Experimental results

In the laboratory, NiAs (niccolite, P63/mmc, Z = 2, 298 K, X-ray diffraction) shows a cell volume of 57.07 Å³. According to lab measurements, Bi2SeS2 (Pnma, Z = 4, polycrystal) has a cell volume of 523.1 Å³. In the laboratory, LiAlO2 (γ, P41212, Z = 4) shows a cell volume of 167.4 Å³. In the laboratory, CeSi2 (Cc (ThSi2 type), I41/amd, 12 atoms per cell) shows a cell volume of 245 Å³. In the laboratory, CsCuCl3 (β, hexagonal, P6122, 30 atoms per cell, 293 K) shows a cell volume of 819.7 Å³. According to lab measurements, Al3Dy (high-temperature, HoAl3 type, R-3m, hexagonal axes, Z = 15) has a cell volume of 1147 Å³. In the laboratory, MgCoGe (P4/nmm, 6 atoms per cell, X-ray diffraction) shows a cell volume of 94 Å³. According to lab measurements, Ho4Ga12Fe (Im-3m, Z = 2, 298 K, diffraction) has a cell volume of 615.9 Å³.